DFT results

Compound & Space group & System & Functional & Remark & Volume [Å³ per atom] & measured \\
\hline
As3 Cu1 Pt4 Sr2 & P-4m2 & - & r²SCAN & - & 19.4 & - \\
chalcopyrite silver thioaluminate & I-42d & - & B1WC & - & 20.6 & volume 20.80 Å³/atom (diffraction) \\
gallium orthoniobate & I41/a & - & r²SCAN & - & 10.0 & GaNbO4 (C2): volume 12.59 Å³/atom (diffraction) \\
Er1 S4 Tl2 Y1 & P2/m & - & r²SCAN+rVV10 & - & 25.4 & - \\
F12 H24 N6 O12 S3 Sb4 & P3 & - & PBE0 & it relaxed far from the starting structure & 10.9 & - \\
C8H12Li2N2O13 & P21/m & - & r²SCAN+rVV10 & - & 8.7 & - \\
Ga2NAs & Pmc21 & - & HSE & - & 16.4 & - \\
Ag1 La1 Mg2 & F-43m & - & r²SCAN & - & 24.5 & - \\
Rb2Tl2CdF6 & C2/m & - & r²SCAN & - & 22.0 & - \\
Bi1 Lu2 Sb1 & R-3m & - & r²SCAN & - & 28.9 & - \\
S3 Te1 Zn4 & R3m & - & HSE & - & 22.1 & - \\
Pt0.75Pd0.25S & P42/m & random solid solution & r²SCAN & - & 17.3 & - \\